Simulation summary

According to r2SCAN+U, LaFeO2(O2) (space group P-1) has a Neel temperature of 15 K, a mean-field transition temperature T_MF of 26 K, a Curie-Weiss temperature θ_CW of 20 K, a magnon bandwidth W of 10 meV, a maximum magnon velocity v_max of 0.71 km/s and a smallest spin wave velocity of 0.34 km/s. According to r2SCAN+U, CaCoO3 (space group P-1) has a Neel temperature of 9.7 K, a mean-field transition temperature T_MF of 18 K, a Curie-Weiss temperature θ_CW of -12 K, a magnon bandwidth W of 13 meV, a maximum magnon velocity v_max of 3.5 km/s and a smallest spin wave velocity of 1.0 km/s. When CaCoO3 (orthorhombic perovskite, Pnma) is measured, the Néel temperature is 95 K. At the r²SCAN level, C15 LaRu2 (space group Fd-3m) (remark: The state that began with all its spins parallel has moments of quite other sizes, and lies 0.56 meV per spin above this order in r2SCAN, which is far less than in the model. So its spins don't follow the model, and none of these values can be relied on) shows a Neel temperature of 200 K, a mean-field transition temperature T_MF of 282 K and a magnon bandwidth W of 372 meV. At the r2SCAN+U level, K2Mn3V2O8(OH)2 (space group C2/m) shows a Neel temperature of 40 K, a mean-field transition temperature T_MF of 171 K, a Curie-Weiss temperature θ_CW of -163 K, a magnon bandwidth W of 16 meV and a maximum magnon velocity v_max of 4.5 km/s. Experiment gives K2Mn3V2O8(OH)2 (C2/m) a Néel temperature of 50 K. According to r2SCAN+U, ilmenite nickel titanium trioxide has a Neel temperature of 13 K, a mean-field transition temperature T_MF of 16 K, a Curie-Weiss temperature θ_CW of -1.0 K, a magnon bandwidth W of 4.6 meV and a maximum magnon velocity v_max of 1.3 km/s. Experiment gives it a Néel temperature of 23 K, a Curie-Weiss temperature of -11 K and a highest magnon energy of 3.7 meV (at 2.4 K, by inelastic neutron scattering, on a single crystal). According to r²SCAN, HfFeAs (space group P4/nmm) has a Neel temperature of 1370 K, a mean-field transition temperature T_MF of 2210 K, a Curie-Weiss temperature θ_CW of 2060 K, a magnon bandwidth W of 810 meV and a maximum magnon velocity v_max of 25 km/s. According to r²SCAN, TiCrGe (space group I4/mmm) (remark: The state that began with all its spins parallel has moments of quite other sizes, and lies 281 meV per spin above this order in r2SCAN, which is far less than in the model. So its spins don't follow the model, and none of these values can be relied on) has a Neel temperature of 1810 K, a mean-field transition temperature T_MF of 2810 K, a Curie-Weiss temperature θ_CW of -2390 K, a magnon bandwidth W of 563 meV, a maximum magnon velocity v_max of 150 km/s and a smallest spin wave velocity of 120 km/s.